Calculated properties

B2 CoGa by r²SCAN -> atomic volume 11.7 Å3/atom; vs experiment: volume = 11.92 Å³/atom (diffraction)
cubic Ba2Sr6IrPd (space group Fm-3m) by r²SCAN -> E_f -0.20 eV/atom
hexagonal Ti5Ga3Al (0001) surface (space group P63/mcm) by r²SCAN (remark: perhaps lowered by a distortion) -> surface energy σ 1.87 J m-2
monoclinic USnSe3 (space group P21/m) by r²SCAN+rVV10 -> me* at 6° from [101] 2.8 mₑ, effective mass of electrons along the crystallographic b axis 3.8 mₑ, me* at 10° from [10−1] 4.2 mₑ
cubic TmZn (space group Pm-3m) by r²SCAN -> elastic constant C33 107 GPa, elastic constant C44 56.5 GPa, elastic constant C66 56.5 GPa; vs experiment: C44 = 52.2 GPa (300 K)
2H-chromium disulfide by DD-RSH-CAM -> calculated largest energy gap near the Fermi level 0.857 eV, calculated energy gap between occupied and unoccupied states 0.857 eV
TaW (space group P21/m) by PBEsol with spin–orbit coupling -> critical temperature Tc (Coulomb pseudopotential μ* = 0.10) 0.46 K, critical temperature Tc (Coulomb pseudopotential μ* = 0.16) 0.00 K
tetragonal Ga5H9 (space group I4mm) by r²SCAN+D3(BJ) -> median ħω of optical transitions 5.682 eV
hexagonal Sc3Al (space group P63/mmc) by r²SCAN -> total magnetic moment per atom 0.39 μB/atom
rhombohedral KTbTeSe (space group R3m) by r²SCAN+rVV10 shifted to the HSE06 gap -> refractive index in the long-wavelength limit 2.42, electronic dielectric constant 5.84, n(589 nm) 2.65, optical anisotropy Δn in the long-wavelength limit 0.163, optical birefringence at 589 nm 0.278, optical absorption edge at 1 μm⁻¹ (direct transitions only) 2.95 eV
orthorhombic V2MoGe6 (space group C222) by r²SCAN -> elastic stiffness C11 280 GPa, elastic stiffness C12 57.6 GPa, elastic stiffness C13 69.5 GPa, elastic stiffness C22 291 GPa, elastic stiffness C23 70.6 GPa, elastic stiffness C33 352 GPa
orthorhombic HfSiTe4 (010) surface (space group Cmc21), Te-terminated, with Te and Te beneath by r²SCAN+rVV10 -> surface energy σ 0.19 J m-2
orthorhombic YInGaSn (space group Pmmm) by r²SCAN -> L* 87, a* value -1, b* value 1, CIELAB chroma C* 2
tetragonal Ti2WPd (space group P4/mmm) by r²SCAN -> maximum ρλ over the transport axes 13.0 ×10⁻¹⁶ Ω m²
Nb4AgGaC2 (space group P-6m2) by r²SCAN -> real permittivity ε′ at 633 nm 0.98, dielectric loss factor ε″ at 633 nm wavelength 16
AcCd5 (space group P6/mmm) by r²SCAN -> shortest Cd–Cd bond length 2.95 Å, NN Ac–Cd separation 3.49 Å